Crystal  Symmetry  System  Method  Result  experiment
tetragonal GdLuCu2O2S2  P4mm  -  r2SCAN meta-GGA  enthalpy of formation -2.19 eV per atom  -
MgLa  P4/nmm  -  DFT-LDA  V/N 27.8 A^3/atom  MgLa (Pm-3m): volume = 31.05 Å³/atom (diffraction)
hexagonal ruthenium boride Ru7B3 (11-20)  P6_3mc  -  DFT (PBEsol)  E_surf 2.96 J m-2  -
trigonal magnesium zinc oxide Mg2ZnO3  P-3m1  -  r2SCAN meta-GGA  enthalpy of formation -2.51 eV per atom  -
monoclinic tantalum oxide Ta2O5  C2/m  shear strain of +4.5% between the [001] and [010] directions  HSE06+BSE  Eb^exc of the direct-exciton ground state 0.759 eV; lowest bright exciton energy 4.063 eV; strong-absorption edge at α = 10 × 10⁴ cm⁻¹ 3.924 eV; R(589 nm) 12.18 %; index of refraction at 589 nm 2.072  unstrained Ta2O5 (phase not stated): refractive index = 2.28 (at 400 nm)
trigonal potassium silver lead fluoride K3Ag2PbF9  P-3m1  -  HSE06 hybrid DFT  theoretical Eg 0.00 eV  -
hexagonal molybdenum sulfide MoS2  P-6m2  (0001) plane strained biaxially by +3%  rev-vdW-DF2  theoretical minimum direct band gap 1.385 eV  -
CaMn6Ge6  P6/mmm  -  r2SCAN meta-GGA  real dielectric function ε1(633 nm) 4.4; dielectric loss factor ε″ at 633 nm wavelength 24  -
high-temperature hexagonal BaAl2O4  -  valence-band holes  r²SCAN with spin–orbit coupling  maximum PF/τ at 300 K 22 ×10¹⁰ W/(m K² s)  -
orthorhombic Cu(PF6)F  Imma  -  r2SCAN meta-GGA  effective electron mass in the a direction 6.4 m_e; me*[010] 35 m_e  -
Gd2SiI2  P-3m1  -  r²SCAN+rVV10  occupied I 5p band centre relative to the VBM -3.33 eV  -
Nb2NiAl3  R-3m  -  PET-OMat-S (machine-learned potential)  second-order elastic constant C44 104.8 GPa; Poisson's ratio from the Hill-averaged bulk and shear moduli 0.218; aggregate compressional wave velocity VP 6.961 km/s; vt (polycrystal) 4.180 km/s; elastic-constant Debye temperature TD 557.8 K  -